{"compound": "BiSc2P", "space_group": "R-3m, No. 166", "method": "r2SCAN meta-GGA", "energy above hull [meV/atom]": 46, "cohesive energy [eV/atom]": 4.66, "states at Fermi level [per eV per atom]": 0.27, "unenhanced Sommerfeld coefficient [mJ/(mol K²)]": 2.60, "density [g/cm³]": 6.07, "formation energy with spin-orbit coupling [eV/atom]": -1.222}
{"compound": "V2RhIr", "space_group": "P4/mmm", "method": "r2SCAN meta-GGA", "energy above hull [meV/atom]": 41, "cohesive energy [eV/atom]": 5.97, "states at Fermi level [per eV per atom]": 0.82, "unenhanced Sommerfeld coefficient [mJ/(mol K²)]": 7.76, "density [g/cm³]": 12.14, "formation energy with spin-orbit coupling [eV/atom]": -0.489}
{"compound": "CuSrF6", "space_group": "R-3m, No. 166", "method": "r2SCAN meta-GGA", "energy above hull [meV/atom]": 0.0, "cohesive energy [eV/atom]": 3.80, "states at Fermi level [per eV per atom]": 0.32, "unenhanced Sommerfeld coefficient [mJ/(mol K²)]": 6.00, "density [g/cm³]": 4.49}
{"compound": "Mn2HfGe2", "space_group": "I4/mmm, No. 139", "method": "r2SCAN meta-GGA", "energy above hull [meV/atom]": 110, "cohesive energy [eV/atom]": 4.45, "states at Fermi level [per eV per atom]": 0.46, "unenhanced Sommerfeld coefficient [mJ/(mol K²)]": 5.40, "density [g/cm³]": 9.34, "formation energy with spin-orbit coupling [eV/atom]": -0.329}
{"compound": "Ga7Ni4La3", "space_group": "C2/m, No. 12", "method": "r2SCAN meta-GGA", "energy above hull [meV/atom]": 89, "cohesive energy [eV/atom]": 4.15, "states at Fermi level [per eV per atom]": 0.55, "unenhanced Sommerfeld coefficient [mJ/(mol K²)]": 18.3, "density [g/cm³]": 7.44}
{"compound": "platinum monosilicide (PtSi)", "space_group": "Cmcm, No. 63", "method": "r2SCAN meta-GGA", "energy above hull [meV/atom]": 73, "cohesive energy [eV/atom]": 5.79, "states at Fermi level [per eV per atom]": 0.27, "unenhanced Sommerfeld coefficient [mJ/(mol K²)]": 1.28, "density [g/cm³]": 11.53, "formation energy with spin-orbit coupling [eV/atom]": -0.595, "experiment": "PtSi (MnP type, Pnma): density = 12.394 g/cm³ (X-ray density); PtSi (Pnma): formation enthalpy = -120 kJ/mol, or -0.62 eV/atom (298.15 K)"}
{"compound": "ZnCrTa", "space_group": "R-3m, No. 166", "method": "r2SCAN meta-GGA", "energy above hull [meV/atom]": 96, "cohesive energy [eV/atom]": 4.31, "states at Fermi level [per eV per atom]": 0.58, "unenhanced Sommerfeld coefficient [mJ/(mol K²)]": 4.08, "density [g/cm³]": 11.49, "formation energy with spin-orbit coupling [eV/atom]": -0.003}
{"compound": "SnZn2Rh4Ti", "space_group": "P4/mmm, No. 123", "method": "r2SCAN meta-GGA", "energy above hull [meV/atom]": 3, "cohesive energy [eV/atom]": 4.77, "states at Fermi level [per eV per atom]": 0.30, "unenhanced Sommerfeld coefficient [mJ/(mol K²)]": 5.60, "density [g/cm³]": 10.24, "formation energy with spin-orbit coupling [eV/atom]": -0.686}
{"compound": "In2Pt3PdLa2", "space_group": "P3m1, No. 156", "method": "r2SCAN meta-GGA", "energy above hull [meV/atom]": 11, "cohesive energy [eV/atom]": 5.22, "states at Fermi level [per eV per atom]": 0.47, "unenhanced Sommerfeld coefficient [mJ/(mol K²)]": 8.88, "density [g/cm³]": 11.28, "formation energy with spin-orbit coupling [eV/atom]": -0.964}
{"compound": "Hg2Ca", "space_group": "P6/mmm, No. 191", "method": "r2SCAN meta-GGA", "energy above hull [meV/atom]": 0.0, "cohesive energy [eV/atom]": 1.53, "states at Fermi level [per eV per atom]": 0.42, "unenhanced Sommerfeld coefficient [mJ/(mol K²)]": 2.97, "density [g/cm³]": 9.69, "formation energy with spin-orbit coupling [eV/atom]": -0.598, "experiment": "Hg2Ca (phase not stated): formation enthalpy = -0.584 eV/atom (298 K, Knudsen effusion mass spectrometry)"}
{"compound": "Pt9Ca3SiB2", "space_group": "P-3m1, No. 164", "method": "r2SCAN meta-GGA", "energy above hull [meV/atom]": 96, "cohesive energy [eV/atom]": 5.75, "states at Fermi level [per eV per atom]": 0.27, "unenhanced Sommerfeld coefficient [mJ/(mol K²)]": 9.6, "density [g/cm³]": 12.69, "formation energy with spin-orbit coupling [eV/atom]": -0.747}
{"compound": "GaRu4Zr5", "space_group": "P4/mmm, No. 123", "method": "r2SCAN meta-GGA", "energy above hull [meV/atom]": 65, "cohesive energy [eV/atom]": 6.30, "states at Fermi level [per eV per atom]": 0.47, "unenhanced Sommerfeld coefficient [mJ/(mol K²)]": 11.1, "density [g/cm³]": 8.77}